[DFT (LDA)] half-Heusler LuNiSb: volume per atom = 19.0 A^3/atom; vs expt.: volume 20.04 Å³/atom (diffraction)
[DFT (r2SCAN)] CaLaBe4C4 in P4/mmm: volume per atom = 10.3 A^3/atom
[r²SCAN+rVV10] ScI3Cl2 in C2/m: volume per atom = 38.5 A^3/atom
[r²SCAN+rVV10] tantalum nickel selenide Ta4NiSe in P4/nmm, spin polarisation off: volume per atom = 17.2 A^3/atom
[DFT (PBE)] ZnSnPSb in Pmm2: volume per atom = 27.6 A^3/atom
[LAK] NiAs-type PtSn in P63/mmc, at 6 GPa: volume per atom = 20.2 A^3/atom; vs expt.: PtSn (P63/mmc) at ambient pressure: volume 19.78 Å³/atom (diffraction)
[DFT (PBEsol)] sigma-phase Ta2Al, P = 7.5 GPa: volume per atom = 16.0 A^3/atom
[DFT (r2SCAN)] potassium niobium oxide K2Nb4O11 in Cm: volume per atom = 14.2 A^3/atom
[DFT (PBE)] beryllium mercury zinc telluride BeHgZnTe3 in P3m1: volume per atom = 29.3 A^3/atom
[DFT (PBE)] CuSn3 intermetallic in P4/mmm: volume per atom = 23.4 A^3/atom
[r²SCAN+rVV10] Be3PoBr4 in P1: volume per atom = 24.8 A^3/atom
[DFT (LDA)] barium magnesium antimonide BaMg2Sb2 in P-3m1: volume per atom = 30.6 A^3/atom; vs expt.: volume 31.92 Å³/atom (diffraction)
[DFT (PBE)] yttrium iron boride YFe2B2 in Fddd: volume per atom = 12.2 A^3/atom
[DFT (LDA)] graphite (C) in P63/mmc, -3% uniaxial strain along [11-20]: volume per atom = 8.4 A^3/atom; vs expt.: unstrained C (P63/mmc): volume 8.82 Å³/atom (diffraction)
[PET-MAD-S 1.6 (machine-learned potential)] MgCu2-type ZrV2: volume per atom = 16.7 A^3/atom; vs expt.: volume 17.01 Å³/atom (diffraction)
[DFT (PBE)] plutonium magnesium boride Pu2MgB2 in P-3m1: volume per atom = 16.4 A^3/atom